Calculated properties

* Na₂SnTeO₆ (R3̄, no. 148): GGA-PBEsol Debye temperature from elastic constants 525.3 K
* Ca2CuRuO6 (P21/c): r²SCAN valence-band effective DOS at 300 K 5.3e+19 cm⁻³, spacing between the uppermost valence band and the next one of like spin 0.09 eV, energy separation between the spin-up and spin-down valence-band maxima 0.49 eV
* Mg₄Fe₃GaO₄(BO₃)₄ (Pm, no. 6): r2SCAN+U net spin moment 0.00 μ_B/atom
* Sr₃MgO₄ (Cmmm, no. 65): rigid-ion Morse (force field) atomic volume 15.2 Å³/atom
* BaYB₂O₆ (R3̄, no. 148): BLYP ΔEf -2.95 eV atom⁻¹
* Cs₂SrP₂O₆ (R3̄m, no. 166): r²SCAN net spin moment 0.00 μ_B/atom
* (112̄0)-oriented CdZn₃Se₂Te₂ surface (R3m, no. 160), 4.2 Å thick: GGA-PBEsol surface energy 0.27 J/m²
* Y₃Ir₂PdIn₂Sn (Amm2, no. 38): r²SCAN In 5s orbital occupancy per atom 1.1, normalized first moment of the occupied In 5s projected density of states about EF -6.01 eV, In 5p orbital occupancy per atom 2.2, normalized first moment of the occupied In 5p projected density of states about EF -2.66 eV, Sn 5s orbital occupancy per atom 1.3, normalized first moment of the occupied Sn 5s projected density of states about EF -7.99 eV
* CrGeTe₃ (0001)/ZrSe₂ (0001) junction: r2SCAN+rVV10 with HSE06 band edges valence band lineup (CrGeTe₃ measured from ZrSe₂) 0.318 eV, conduction band lineup (CrGeTe₃ measured from ZrSe₂) 0.132 eV
* LiGa₂NbO₆ (C2/c, no. 15): r²SCAN Ga 4s orbital occupancy per atom 0.5, band center ε_4s − E_VBM of occupied Ga states -5.59 eV, Ga 4p orbital occupancy per atom 0.7, band center ε_4p − E_VBM of occupied Ga states -3.40 eV, Nb 4d orbital occupancy per atom 2.5, band center ε_4d − E_VBM of occupied Nb states -3.49 eV
* Se (Cc, no. 9): r2SCAN+rVV10 average Bader volume per Se atom 32.0 Å^3
* Sr₄GaSi₃ (Pmm2, no. 25): GGA-PBEsol ΔEf -0.49 eV atom⁻¹
* Sr2Fe2OS2F2 (I4/mmm): r²SCAN effective mass of electrons in the (001) plane 22 m_e
* RbV₅S₈ (Cm, no. 8), evaluated at temperature T = 600 K: r²SCAN third-order force as a percentage of the second-order force for classical thermal displacements 24, Γ_4ph as a percentage of Γ_total for heat-carrying phonons 15, off-diagonal contribution to lattice thermal conductivity in percent 12
* AgGa₅S₈ (P4̄2m, no. 111): r²SCAN zz component of the Ag electric-field-gradient tensor in its principal axis system -6.26 ×10²¹ V/m², Ag quadrupolar asymmetry parameter ηQ 0.00
* CdZn3O4 (P21), neutral O vacancy (site 3 of 4), 32-atom cell, from the pure elements: r²SCAN defect formation energy 2.99 eV
* SrAl2O4 (P21): GGA-PBE atomic volume 14.2 Å³/atom [measured: volume 13.71 Å³/atom (diffraction)]
* AuGeS (Pmn21): r²SCAN modulus of the sulfur nuclear quadrupole coupling e²Qq/h 9.79 MHz, highest nuclear quadrupole resonance frequency of sulfur 5.25 MHz
* Y₃Ni₂Sn₄ (C2/m, no. 12): r²SCAN zz component of the Ni electric-field-gradient tensor in its principal axis system 1.01 ×10²¹ V/m², Ni quadrupolar asymmetry parameter ηQ 0.61, modulus of the nickel nuclear quadrupole coupling e²Qq/h 3.97 MHz, highest nuclear quadrupole resonance frequency of nickel 2.11 MHz
* RbPbBr₃ (Pnma, no. 62), fixed CsPbBr₃ cell: SCAN harmonic mean of the directional hole effective masses 1.873 m_e
* BaO (P6₃/mmc, no. 194), P = 4 GPa: GGA-PBEsol wavenumber of the lowest-lying optical phonon at the Brillouin zone centre (negative if imaginary) 67.82 cm^-1
* BaGa12O19 (P63mc): r2SCAN shifted to the HSE06 gap direct-transition absorption onset at α = 1 × 10⁴ cm⁻¹ 4.41 eV, calculated absorption onset energy minus bandgap 0.32 eV, direct-transition absorption onset at α = 10 × 10⁴ cm⁻¹ 5.56 eV, 589 nm absorption coefficient due to k-conserving transitions 0.00 per μm, ideal solar conversion efficiency of a 0.5 micron thick PV cell without phonon-assisted absorption 0.0 %
* La₂Cu₃ (Cmce, no. 64): r²SCAN ΔEf -0.13 eV atom⁻¹
* LaRhCu4 (Cmmm): r²SCAN unscreened Drude plasma energy 4.43 eV, minimum principal-axis bare plasma energy ħω_p,min 3.22 eV, lowest-energy plasmon 9.33 eV, localized surface plasmon resonance quality factor −ε1/ε2 at 633 nm 0.27, opaque-surface solar absorptance α_sol 37 %, visible transmittance T_vis at a film thickness of 10 nm 19 %
* SrBi₂SnS₆ (R3, no. 146): r2SCAN + spin-orbit coupling spin splitting ΔEVB 17 meV, α (VB spin splitting) 0.30 eV Å, energy separation of the spin-split conduction bands 640 meV
* TmFe₆Ga₆ (Immm, no. 71): r²SCAN compression modulus 130 GPa
* Cs2BaCaH6 (Fm-3m): an estimate of Ce³⁺'s light (r2SCAN+U ΔSCF and a learned potential's force constants, scaled to measurement) estimated Ce³⁺ 5d→4f emission energy 1.92 eV
* PdGa (Pm3̄m, no. 221): PET-MAD-S 1.6 (machine-learned potential) (remark: without LO-TO splitting) ω_max(Γ) 154 cm^-1
* β-Si₃N₄, interstitial As, growth conditions giving the lowest defect formation energy: r2SCAN with HSE06 band edges (remark: further charges may be stable) defect formation energy ΔHD,q (q = -3, EF = EV) 18.63 eV
* LaCuS₂ (P2₁/c, no. 14), free holes: HSE06 + spin-orbit coupling largest ratio of power factor to scattering time at 300 K 4.8 ×10¹⁰ W/(m K² s), largest ratio of power factor to scattering time at 600 K 15 ×10¹⁰ W/(m K² s), largest ratio of power factor to scattering time at 900 K 26 ×10¹⁰ W/(m K² s)
* BaSi4O9 (P-6c2), interstitial Si: r2SCAN with HSE06 band edges E_ZPL (electron capture, initial charge +2) 3.23 eV, lattice relaxation energy for electron capture by the +2 charge state 2.73 eV
* Ni5Pt3 (Cmmm), (221) surface, ending in Ni5Pt3 over Ni5Pt3: r²SCAN surface energy 1.78 J/m²